Calculated properties

| formula | symmetry | case | functional | remark | result | observed |
|---|---|---|---|---|---|---|
| MgCN2 | R-3m | - | r²SCAN | - | mass-specific heat capacity at 300 K 1.01 J g⁻¹ K⁻¹ | - |
| CaAgSb | Pnma | (101) surface, ending in Sb over Ca, from the bulk band edges | r²SCAN | - | surface EA 2.83 eV | - |
| Mn1 Se4 Te1 | C2/m, monoclinic | - | r²SCAN+rVV10 | - | rms displacement u_rms of Mn along [100] at T = 298 K 0.120 Å; RMS atomic displacement (Mn, b axis, 298 K) 0.093 Å; Mn c-axis RMS displacement at 298 K 0.094 Å; rms displacement u_rms of Te along [100] at T = 298 K 0.134 Å; RMS atomic displacement (Te, b axis, 298 K) 0.088 Å; Te c-axis RMS displacement at 298 K 0.099 Å | - |
| F4 Mn1 Na1 | P2_1/c, monoclinic | (001) face, terminated by F over F and NaMn | r²SCAN+U | - | mean of the two principal surface stresses (tension positive) 0.3 N/m | - |
| K2UOs3O12 | C2 | - | r²SCAN | - | Fermi-level density of states 0.35 per eV per atom | - |
| Ge1 Li4 O6 Si1 | C2, monoclinic | - | HSE | - | theoretical electronic band gap 7.21 eV | - |
| Rh2ZnIn | Fm-3m | - | r²SCAN | - | real part of the dielectric constant at a wavelength of 633 nm 1.2; imaginary part of the dielectric function at 633 nm 20 | - |
| NaBH4 | P42/nmc | - | r²SCAN | - | shortest B–H distance 1.22 Å; shortest Na–H distance 2.42 Å | - |
| Se1 Sn3 Te2 | P-3m1, trigonal | lattice parameters set to Pb3SeTe2 values | SCAN | doubtful: the gap is so narrow that the bands may be crossed or inverted | theoretical direct band gap 0.066 eV | - |
| Ir1 La2 Y1 | Pnma, orthorhombic | - | r²SCAN | - | ρλ product along the least favorable axis 34.7 ×10⁻¹⁶ Ω m²; spin polarization P of the electric current 6 % | - |
| Ti3MoAl2 | P-3m1 | - | PET-MAD-S 1.6 (machine-learned potential) | - | lowest zone-center optical phonon frequency (negative if imaginary) 147.9 cm⁻¹ | - |
| Cu9 In2 Zr1 | R-3m, rhombohedral | - | r²SCAN | - | ε″ (interband, 3 eV) 11; ε″ (interband, 5 eV) 7.4 | - |
| Os1 Si1 Zr1 | Pnma, orthorhombic | - | HSE06+SOC | - | undoped electrical conductivity over relaxation time along the c axis at 300 K 3.5 ×10¹⁸ per Ω m s; undoped electrical conductivity over relaxation time along the c axis at 600 K 10 ×10¹⁸ per Ω m s; undoped electrical conductivity over relaxation time along the c axis at 900 K 17 ×10¹⁸ per Ω m s | - |
| Al1 Cr1 Fe1 W1 | F-43m, cubic | Si substituting for Al, substitution level 1/8 | GGA-PBEsol | - | ΔE_sub -0.47 eV | - |
| Ag3PS4 | P-43n | holes | r²SCAN+SOC | The undoped crystal's own electrons and holes change the coefficient by 10 μV/K or more up to 10¹⁸ per cm³ at 900 K, and the second set's often at heavier doping and lower temperature too. Those values hang on the gap, and on giving electrons and holes the same relaxation time. r2SCAN usually makes a gap too narrow. HSE06 gives these bands a gap of 1.86 eV | thermopower at 900 K for a doping level of 1e+18 cm⁻³ 743 μV K⁻¹; thermopower at 900 K for a doping level of 1e+19 cm⁻³ 560 μV K⁻¹; thermopower at 900 K for a doping level of 1e+20 cm⁻³ 362 μV K⁻¹; thermopower at 900 K for a doping level of 1e+21 cm⁻³ 169 μV K⁻¹ | - |
| Co3 Ga4 Ir1 | I4/mmm, tetragonal | - | r²SCAN | - | ε″ (interband, 3 eV) 11; ε″ (interband, 5 eV) 7.5 | - |
| Li1 Rh1 Si1 Zr1 | F-43m, cubic | - | LDA | without LO-TO splitting | ω_max(Γ) 432 cm⁻¹ | - |
| O5 Re1 Sm2 | P4/n, tetragonal | - | r²SCAN | - | vibrational free energy at 50 K 60 meV/atom; vibrational free energy at 100 K 58 meV/atom; vibrational free energy at 200 K 47 meV/atom; vibrational free energy at 298 K 28 meV/atom; vibrational free energy at 600 K -67 meV/atom; vibrational free energy at 1000 K -249 meV/atom | - |
| Hf2Ni5Cu2 | C2/m | - | r²SCAN | - | volume per atom 12.7 Å³ per atom | - |
| Au2 Y3 Zn1 | P4/mmm, tetragonal | - | r²SCAN | - | ħω_p (intraband, unscreened) 4.44 eV; minimum Drude plasma frequency over polarization directions 4.25 eV; energy of the lowest-lying plasmon 12.32 eV; localized surface plasmon resonance quality factor −ε_1/ε_2 at 633 nm 0.21; α_s (opaque sample) 41 %; visible light transmittance of a 10 nm film 39 % | - |
| La2Ag3Zn | Pmm2 | - | r²SCAN | - | zz component of the Zn electric-field-gradient tensor in its principal axis system 7.27 ×10²¹ V/m²; EFG asymmetry parameter η at the Zn site 0.27; Zn quadrupolar coupling constant C_Q (absolute value) 21.5 MHz; highest-frequency Zn NQR line 6.34 MHz | - |
| N1 O1 Ta1 | Pbca, orthorhombic | - | r²SCAN | - | calculated density 9.62 g cm⁻³; ΔE vs. competing phases 79 meV/atom; atomization energy per atom 7.30 eV per atom | - |
| Mn3 Ni24 Si5 | Pm-3m, cubic | - | r²SCAN | - | heat of formation -0.32 eV per atom | - |
| MgAgAs-type ErPdSb | - | electrons | r²SCAN+SOC | The undoped crystal's own electrons and holes change the coefficient by 10 μV/K or more up to 10¹⁸ per cm³ at 300 K, up to 10²⁰ at 600 K and up to 10²⁰ at 900 K, and the second set's often at heavier doping and lower temperature too. Those values, of which some even have their sign reversed, hang on the gap, and on giving electrons and holes the same relaxation time. In the DFT code and without spin-orbit coupling, HSE06 gives these bands a gap of 0.43 eV | thermopower at 600 K for a doping level of 1e+18 cm⁻³ 22 μV K⁻¹; thermopower at 600 K for a doping level of 1e+19 cm⁻³ -129 μV K⁻¹; thermopower at 600 K for a doping level of 1e+20 cm⁻³ -263 μV K⁻¹; thermopower at 600 K for a doping level of 1e+21 cm⁻³ -97 μV K⁻¹ | - |
| Rh1 Te1 | P6_3/mmc, hexagonal | - | r²SCAN+rVV10 | - | heat of formation -0.35 eV per atom | - |
| Ru (10-10) covered by hexagonal NbN (10-10) | - | - | r²SCAN+rVV10 | - | ideal work of separation 3.41 J m-2; minimum atom–atom distance between film and substrate 2.06 Å; work function of NbN minus that of Ru 0.665 eV | - |
| Ba2 Cd1 I2 O2 | C2/m, monoclinic | - | r²SCAN+rVV10 | - | Ba 5p electron count per atom (filled states) 6.0; centroid of the occupied Ba 5p PDOS (E_VBM = 0) -10.58 eV; Cd 4d electron count per atom (filled states) 9.9; centroid of the occupied Cd 4d PDOS (E_VBM = 0) -6.76 eV; O 2p electron count per atom (filled states) 5.4; centroid of the occupied O 2p PDOS (E_VBM = 0) -0.78 eV | - |
| calcium titanate-type MgAl2O4 | - | - | r²SCAN | - | a 2.775 Å; unit-cell parameter b 9.170 Å; cell parameter along the c axis 9.372 Å; calculated density 3.962 g cm⁻³; average nearest-neighbor distance 1.899 Å; shortest center-to-vertex distance in the O coordination polyhedron 1.836 Å | a = 2.798, b = 9.253, c = 9.446 Å (single crystal, single-crystal X-ray diffraction, on the paper's own axes); MgAl2O4 (spinel, Fd-3m): density = 3.6 g/cm³ (296 K) |
| V2Ga5 on Si(111) | - | - | r²SCAN with HSE06 band edges | this method failed its lab check | barrier height Φ_Bn 0.54 eV; barrier height Φ_Bp 0.58 eV | - |
| Sm(HCO2)3 | R3m | - | r²SCAN | - | Sm phonon band center 136 cm⁻¹; H phonon band center 1671 cm⁻¹; C phonon band center 916 cm⁻¹; O phonon band center 489 cm⁻¹ | - |
| BeZn3TeS3 | R3m | Cm order with 50% unlike pairs | r²SCAN0 | - | theoretical electronic band gap 3.44 eV | - |
| Cl1 Ho1 O3 Se1 | Pnma, orthorhombic | - | r²SCAN shifted to the HSE06 gap | 4f levels left out | direct optical absorption onset E_onset at 1 μm⁻¹ 6.11 eV; theoretical onset energy in excess of the band gap E_g 0.08 eV; direct optical absorption onset E_onset at 10 μm⁻¹ 6.14 eV; absorption coefficient at 589 nm from direct transitions 0.00 per μm; photovoltaic efficiency limit of a 0.5 μm film from direct optical transitions 0.0 % | - |